First-principles data

(31-42)-oriented B6GaO18Sr6Y surface (R-3), terminated by Sr (out of Sr3B3O4), with O, a half-occupied layer of O, a half-occupied layer of O, Sr2B3O4 (out of Sr3B3O4) and 2 O beneath, from the bulk band edges; r2SCAN; E_vac − E_VBM 5.81 eV
(01-12)-oriented O8PbRb2Se2 surface (R-3m), O-terminated, with Rb beneath, from the bulk band edges; r2SCAN; E_vac − E_VBM 6.47 eV
(100)-oriented Cu2Se3Si surface (Cmc21), CuSe-terminated, with SiSe beneath, from the bulk band edges; HSE06; E_vac − E_VBM 5.36 eV
(01-1)-oriented InLiMgMo3O12 surface (P-1), terminated by 3 O, with 2 O and LiMgInO beneath, from the bulk band edges; r2SCAN; E_vac − E_VBM 7.54 eV
GaSe (gallium monoselenide) (Iba2), (010) slab; r2SCAN+rVV10; E_vac − E_VBM 5.49 eV; vs experimental value: GaSe (P-6m2): surface ionisation energy = 5.4 eV (ultraviolet photoemission in ultrahigh vacuum)
(0001)-oriented AlSiTe3 surface (P-31m); r2SCAN; E_vac − E_VBM 5.62 eV
(001)-oriented Ca2NiO6Pt surface (C2/m), terminated by a half-occupied layer of Ni, with O beneath, from the bulk band edges; HSE06; E_vac − E_VBM 5.62 eV
(10-10)-oriented O8SiSrV2 surface (P-3), 13.8 Å film; PBEsol; E_vac − E_VBM 8.32 eV
(11-1)-oriented Ba3MoO6 surface (C2/m), O-terminated, with BaMoO2 beneath, from the bulk band edges; r2SCAN; E_vac − E_VBM 5.05 eV
YOF (Pnma), (201) surface, ending in OF over O, from the bulk band edges; r2SCAN; E_vac − E_VBM 6.88 eV
Au2SnF8 (P-1), (1-11) surface, ending in F over F and AuF, from the bulk band edges; r2SCAN+rVV10; E_vac − E_VBM 8.86 eV
AgGaGeSe4 (I-4), (110) surface, ending in AgGaSe2 over Se, from the bulk band edges; HSE06; E_vac − E_VBM 6.92 eV